Simulation summary

Q: What does r²SCAN and HSE06 give for La2Fe2O3S2 (I4/mmm)?
A: The static permittivity is 25.0.

Q: What does r²SCAN+U and HSE06 give for monoclinic AsNi3O8V (C2/m, no. 12)?
A: The static permittivity is 8.6.

Q: What does r2SCAN meta-GGA give for CaAl2Se2S2 (Cccm)?
A: The static permittivity is 10.3.

Q: What does r2SCAN meta-GGA give for Ca3Ga2N4 (C2/m)?
A: The static permittivity is 15.3.

Task: estimate the DFT (PBEsol) result for orthorhombic lanthanum yttrium oxide.
Answer: static permittivity 42.3
In experiments on LaYO3 (Pnma), the static permittivity is 29 (film, La2O3 and Y2O3 combined 1:1).

Q: What does r²SCAN+U and HSE06 give for BiFeF6 (R-3)?
A: The static permittivity is 11.9.

Task: estimate the r²SCAN+U, with HSE06's ε∞ result for CaNiO6Si2 clinopyroxene.
Answer: static permittivity 8.2
Measurements on CaNiO6Si2 (C2/c) find a static permittivity of 9.05 (ceramic, at 1 MHz, 94.8% dense, not porosity corrected).

Q: What does r²SCAN and r²SCAN+rVV10 give for tetragonal AlGa2Sb3 (I-4m2, no. 119)?
A: The static permittivity is 14.4.

Task: estimate the DFT (PBEsol) result for monoclinic Mg6STe5 (Pm, no. 6).
Answer: static permittivity 8.1

Q: What does r2SCAN meta-GGA give for ZnGa2SnP4 (I-42m)?
A: The static permittivity is 12.1.

Q: What does r2SCAN meta-GGA give for smithsonite (zinc carbonate)?
A: The static permittivity is 9.7.
In experiments on it, the static permittivity is 9.58 (powder, coaxial line at 900 MHz).

Task: estimate the r2SCAN meta-GGA result for orthorhombic Ga4S4SeTe (Imm2, no. 44).
Answer: static permittivity 8.0

Q: What does r²SCAN+U and HSE06 give for monoclinic CrF5V (C2/c, no. 15)?
A: The static permittivity is 6.6.

Q: What does r²SCAN+U and HSE06 give for Ba2CaCuCr2F14 (C2/c)?
A: The static permittivity is 8.4.

Task: estimate the r²SCAN and HSE06 result for monoclinic AgO4Se (C2/c, no. 15).
Answer: static permittivity 6.4

Task: estimate the r2SCAN meta-GGA result for cubic Cu6Se8SnW (F-43m, no. 216).
Answer: static permittivity 10.6

Q: What does DFT (PBEsol) give for Rh2O3(II)-type indium oxide (ε_[010] = -0.75%, uniaxial) (remark: doubtful)?
A: The static permittivity is 14.7.

Task: estimate the r²SCAN and r²SCAN+rVV10 result for ZnSnSbP (Cc).
Answer: static permittivity 16.0

Task: estimate the DFT (PBEsol) result for orthorhombic strontium zinc oxide (Pnma, no. 62).
Answer: static permittivity 14.1

Q: What does r²SCAN+U and HSE06 give for Li2Co(SO4)2 (P21/c)?
A: The static permittivity is 5.8.

Q: What does DFT (PBEsol) give for trigonal Al4As3Sb (P3m1, no. 156) (remark: doubtful)?
A: The static permittivity is 12.2.

Task: estimate the DFT (PBEsol) result for cubic Mg6O8Si (Fm-3m, no. 225).
Answer: static permittivity 8.7

Q: What does r2SCAN meta-GGA give for La2Al2Se3S (Pm)?
A: The static permittivity is 36.0.

Task: estimate the r²SCAN and r²SCAN+rVV10 result for triclinic GaInSSe3Zn (P1, no. 1).
Answer: static permittivity 9.7